* cubic zinc indium sulfide: r2SCAN magnetization M 0.00 μ_B/atom
* monoclinic Ni3Ga4 (space group C2/m): PET-OMat-S (machine-learned potential) ΔHf -0.27 eV atom⁻¹
* cubic VFe2Cd (space group Fm-3m): PBEsol (remark: doubtful) density 8.909 g/cm^3, ⟨dNN⟩ 2.553 Å, a 5.897 Å, mean Cd-site bond distance (CN = 8) 2.553 Å
* orthorhombic ordered Zr0.5Ti0.5Br2 (space group Pmn2_1): HSE06 calculated band gap 0.80 eV
* CsCrF4 (space group P-62m): r²SCAN+rVV10 volume per atom 16.7 Å³/atom [experiment: volume 17.28 Å³/atom (293 K, diffraction)]
* orthorhombic ordered K0.4Na0.6AuH3 (space group Fmmm): an independent-particle absorption spectrum (r²SCAN, shifted to HSE06's gap) (remark: by direct transitions alone, 0.08 eV above the indirect gap) optical absorption edge taken at α = 1 μm⁻¹ 1.52 eV
* orthorhombic K2MgBr4 (space group Cmmm): r²SCAN+rVV10 magnetization M 0.00 μ_B/atom
* hexagonal MgAu3 (space group P6_3/mmc): r2SCAN volume per atom 17.3 Å³/atom [experiment: MgAu3 (Cmcm): volume 16.92 Å³/atom (diffraction)]